Simulation summary

Li4GeO4 (Cmcm), V_Ge | r2SCAN with HSE06 band edges (remark: further charges may be stable) | N_unpaired (q = +3) 1 | N_unpaired (q = +2) 0.00 | N_unpaired (q = +1) 1 | N_unpaired (q = 0) 0.00 | N_unpaired (q = -1) 1 | N_unpaired (q = -3) 1
Cr-Pt compound CrPt5 (Pm), +2.4% strain along [010], no Poisson relaxation | HSE03 | magnetic moment per atom 0.00 μB per atom
zinc-blende GaP (F-43m), V_P | HSE06 (remark: v_P(-3) can rearrange into a lower defect; v_P can rearrange into a lower defect; a lower state of v_P(-3) may be missing; shallow levels aren't counted) | lower limit of the stable charge-state range -3 e
Sr2Ru2As2N (C2/m) | r2SCAN | elastic stiffness constant C44 52.8 GPa | elastic stiffness constant C55 41.1 GPa | elastic stiffness constant C66 43.7 GPa | elastic stiffness constant C15 -0.8 GPa | elastic stiffness constant C25 18.2 GPa | elastic stiffness constant C35 -9.9 GPa
strontium calcium zinc arsenide (SrCaZnAs2) (Cmc21), Sb_As (6-fold site), sublattice concentration 1/12 | HSE06 | ΔE_sub 0.50 eV
barium chloride (100) [Pnma]/SrCaGe(100) [Pnma] | r2SCAN+rVV10 | W_sep 0.510 J/m^2 | shortest interfacial contact distance 2.95 Å | interfacial dipole 0.554 eV
C10H16B2N2O2 (C2/c) | r2SCAN+rVV10 | volume 8.7 Å³ per atom [observed: volume 9.24 Å³/atom (173 K, diffraction)]
La3CuSnSe7 (P63) | r2SCAN | dE_g/dT due to thermal expansion at room temperature 0.01 meV/K | band gap shift due to zero-point lattice expansion 3 meV | thermal expansion contribution to the band gap renormalization at room temperature (including zero-point expansion) 4 meV
vanadium gallium silicide (V6GaSi) (Amm2) | r2SCAN | mean atoms-in-molecules (AIM) basin volume for V 11.8 Å³ | mean atoms-in-molecules (AIM) basin volume for Ga 16.7 Å³ | mean atoms-in-molecules (AIM) basin volume for Si 18.1 Å³
CsGdS2O8 (P-3) | r2SCAN | Weiss temperature -0.33 K
rubidium iron oxide (Rb3FeO3) (C2/m) | r2SCAN+U | shear elastic modulus 15.3 GPa | Young's modulus (Y) 40.6 GPa | Poisson's coefficient ν 0.33 | volumetric mass density 4.23 g/cm3 | bulk modulus −V(∂P/∂V) 38.4 GPa | universal elastic anisotropy index 1.7
Tb-Pt-Sn compound Tb2PtSn (P21/m), (010) slab | the study of adsorption in the RPA (on RPBE's orbitals and structures) | RPA energy of atop CO relative to its most stable non-atop site 0.57 eV
ZrBaAs2O8 (P-3) | SevenNet-0 (machine-learned potential) | lowest Γ-point phonon frequency excluding acoustic modes (imaginary reported as negative) 38.78 cm-1
C11H21NO4 (P21) | r2SCAN+rVV10 | N 2p PDOS per atom integrated over occupied states 3.4 | N 2p-band center vs. VBM (occupied states) -4.56 eV
Sc2Ni6C (P4/mmm) | r2SCAN | volume-specific absorption cross-section σ_abs/V of a small sphere in H₂O (400–700 nm) 15 μm²/μm³ | volume-specific absorption cross-section σ_abs/V of a small sphere in H₂O (700–1350 nm) 3.3 μm²/μm³
bismuth titanium oxide (Bi4Ti3O12) (C2/m) | r2SCAN | elastic stiffness constant C44 21.4 GPa | elastic stiffness constant C55 72.1 GPa | elastic stiffness constant C66 61.0 GPa | elastic stiffness constant C15 -38.2 GPa | elastic stiffness constant C25 -31.8 GPa | elastic stiffness constant C35 -38.1 GPa